When α-KHF2 (space group I4/mcm) is calculated with DFT-PBEsol, the bulk elastic modulus is 29 GPa. In experiments on KHF2 (I4/mcm), the bulk modulus is 25.1 GPa (powder).
We ran DFT-HSE06 on SnBO2F (space group C2) and found that its computed energy band gap is 3.94 eV.
We ran r²SCAN+rVV10 on MoO3·2H2O (space group P21) and found that its theoretical density is 3.24 g/cm^3, its decomposition energy (negative if stable) is 9 meV/atom and its E_coh is 4.43 eV/atom. As measured, MoO3(H2O)2 (sidwillite, P21/c) has a density of 3.124 g/cm³.
We ran DFT-r2SCAN on BaSrAlRuO6 (space group F-43m) and found that its volume is 11.9 Å³ per atom.
When Ag3Pd2Mo2Cl13 (space group P-1) is calculated with r²SCAN+U+rVV10, the formation energy per atom is -0.84 eV/atom.
We ran DFT-HSE06 on Ba4Sb2O (space group I4mm) and found that its computed direct gap E_g^dir is 1.20 eV.
We ran DFT-r2SCAN on K4Nb2W3O16 (space group Fmm2) and found that its theoretical density is 5.92 g/cm^3, its decomposition energy (negative if stable) is 71 meV/atom and its E_coh is 5.90 eV/atom.
When BaTiO3 (space group Amm2) (at 10 GPa) is calculated with DFT-PBEsol, the computed minimum direct band gap is 1.909 eV. In the lab, BaTiO3 (tetragonal, P4mm) at ambient pressure shows a smallest direct gap of 3.05 eV (single crystal, 298 K, from k^2 extrapolation, optical absorption edge).
When TlHg2SbTe4 (space group R-3m) is calculated with r²SCAN+rVV10, the elastic shear modulus is 10 GPa and the Young modulus is 28 GPa.
We ran r²SCAN+rVV10 on Ca3In4N3 (space group I4/mmm) and found that its volume is 18.8 Å³ per atom.
When ScNi5 (space group P6/mmm) is calculated with DFT-PBE, the volume is 12.9 Å³ per atom. Experiment gives ScNi5 (P6/mmm) a volume of 12.34 Å³/atom (diffraction).
When Mg2SiGeO6 (space group R3) is calculated with PET-OMAD-S (machine-learned potential), the bulk elastic modulus is 184 GPa.